First-principles data

r2SCAN+rVV10 run on In2Y3Te6 (C2/m, no. 12) finished: volume per atom = 34 A^3/atom
DFT (r2SCAN) run on Al8Fe4Np (I4/mmm, no. 139) finished: imaginary part of the dielectric constant due to interband transitions at 3 eV = 16, imaginary part of the dielectric constant due to interband transitions at 5 eV = 12
r2SCAN+rVV10 run on TbSb3S6 (P21/m, no. 11) finished: volume per atom = 24 A^3/atom
DFT (r2SCAN) run on IrAgAsO6 (P-31c, no. 163) finished: magnitude of m_s(Ir) with SOC = 0.56 Bohr magnetons
DFT (r2SCAN) run on CuCe3GeS7 (P63, no. 173) finished: energy separation to the next valence band of the same spin = 0.00 eV, absolute energy difference between the majority- and minority-spin VBMs = 1.02 eV
DFT (r2SCAN) run on NpTlLi2O6 (R3, no. 146) finished: volume per atom = 12 A^3/atom
r2SCAN+U and PBEsol+U run on IrNiSr2O6 (P1, no. 1) finished: low-frequency dielectric constant = 21
DFT (r2SCAN) run on PdRh5Ti6 (Immm, no. 71) finished: average atomic basin volume of titanium from Bader analysis = 9.8 Å3, average atomic basin volume of rhodium from Bader analysis = 20.0 Å3, average atomic basin volume of palladium from Bader analysis = 19.3 Å3
DFT (r2SCAN) run on B2 MgSc (Pm-3m, no. 221) finished: ΔE_f = 0.0 eV atom⁻¹
DFT (r2SCAN) run on SnZn2Rh4Mg (R-3m, no. 166) finished: electronic DOS at the Fermi energy = 0.30 per eV per atom
LC-ωPBE run on Cs2HgSe2 (Pbam), on the r2SCAN+rVV10 structure finished: computed min. direct gap = 7.65 eV [measured: optical gap 2.9 eV (powder, diffuse reflectance onset)]
r2SCAN+rVV10 run on monoclinic SrBi2O4(100) with a cubic silver(100) overlayer finished: minimum interfacial distance = 2.95 Å, interfacial dipole energy = 1.25 eV